Pb3TiO6 in Cmc21; r2SCAN; nearest neighbours (Ti–O) 1.74 Å; nearest neighbours (Pb–O) 2.16 Å
Ba3 Bi1 Na3 Sb2 in P-62m; PBEsol; hole mass (harmonic mean over directions) 0.202 m_e
La3 Ni1 in Pnma; r2SCAN; mean phonon frequency (La) 68 cm-1; mean phonon frequency (Ni) 89 cm-1
narsarsukite (Na2TiSi4O11); r2SCAN; energy above hull 11 meV/atom; cohesive energy 6.08 eV/atom; density 2.82 g/cm³ [expt.: density 2.75 g/cm³ (narsarsukite)]
Ca1 O12 S3 Zr1 in R3c, Al(Zr), growth conditions most conducive to defect formation; r2SCAN with HSE06 band edges; formation energy with Fermi level in mid gap 0.91 eV
Ag1 La2 Sc1 in P4mm; HSE06; density of states within about 0.2 eV of the Fermi level 1.084 states/eV per atom; mean Fermi velocity 3.105 10⁵ m/s; shear modulus (Hill average) 17.57 GPa; Young's modulus (Hill average) 45.47 GPa; elastic constant C11 62.61 GPa; elastic constant C12 23.32 GPa
rock salt barium monoxide, V(O)^{0}, O-rich limit; r2SCAN; unrelaxed formation energy 6.30 eV
Fe8 Mg1 Zr3 in R3m; r2SCAN; magnetisation 0.96 T; spin polarisation at Fermi level -8 %
Au1 Cd1 Na1 S2 in P3m1; PBE0-1/3; calculated band gap 1.12 eV
In2 Mg3 Sn1 in P4/mmm; r2SCAN (remark: metallic, and in good metals electrons carry most of the heat); bulk over shear modulus 2.62; longitudinal sound speed 3.79 km/s; transverse sound speed 1.91 km/s; mean sound speed 2.14 km/s; Debye temperature 224 K; minimum lattice thermal conductivity 0.52 W/(m K)
Nb2O3 in C2/c; HSE06; calculated band gap 0.00 eV
magnesium metasilicate ilmenite; r2SCAN; shear modulus 134 GPa; Young's modulus 333 GPa [expt.: shear modulus 132 GPa (single crystal, Brillouin spectroscopy at room conditions); MgSiO3 (phase not stated): Young's modulus 90 GPa (ceramic)]
B36 Sc8 Ti9 W1 in R-3m, (10-11)-oriented surface; PBEsol; surface energy 3.74 J/m2
C1 Hf1 N3 Ti3 in Pm-3m; r2SCAN; reflectance (450 nm) 23 %; reflectance (550 nm) 32 %; reflectance (633 nm) 55 %; reflectance (650 nm) 59 %
bismuth scandate in R3c, V(O), growth conditions most conducive to defect formation; r2SCAN with HSE06 band edges (remark: further charges may be stable); formation energy with Fermi level in mid gap 1.66 eV
ScAsS3 in Pnma, Sc on As's site, in the growth that favours it most; r2SCAN+rVV10 with HSE06 band edges; formation energy with Fermi level in mid gap 0.60 eV
Al5 Co4 Ni1 in P4/mmm; LDA; density of states within about 0.2 eV of the Fermi level 0.537 states/eV per atom
Cu3Si in Pm-3n; r2SCAN; unscreened plasma energy of free electrons 5.21 eV; lowest plasmon 18.50 eV; plasmonic quality −ε1/ε2 at 633 nm 0.07; sunlight absorbed by an opaque piece 38 %; daylight through a 10 nm film 12 %; mean interband ε2 from 800 to 2500 nm 19
Be1 C1 N2 in I-4m2, (001) in-plane biaxial strain of +3%; HSE06+BSE; binding energy of the lowest direct exciton 1.117 eV; refractive index at 589 nm with excitons 1.987
Co4 Ge1 Y1 in Cmmm; r2SCAN; formation energy -0.23 eV/atom
O12 Sc2 V9 in P-3m1; r2SCAN+U; density 5.03 g/cm³
amorphous SiO2, La on Si's site, mean over sites; r2SCAN (remark: the same calculation in HSE06 failed its lab check; a learned potential made the glass); transition level above valence band (0/-1) 1.76 eV
Pd15CuBi4 in P4/mmm; r2SCAN; nearest neighbours (Pd–Cu) 2.71 Å; nearest neighbours (Pd–Pd) 2.71 Å; nearest neighbours (Pd–Bi) 2.78 Å
Ag1 Mg1 Sn1 Zr1 in Pmmm; r2SCAN; mean interband ε2 from 800 to 2500 nm 18